Iodine's electron affinity is 3.06 eV. The electron affinity of the tungsten atom is 0.82 eV.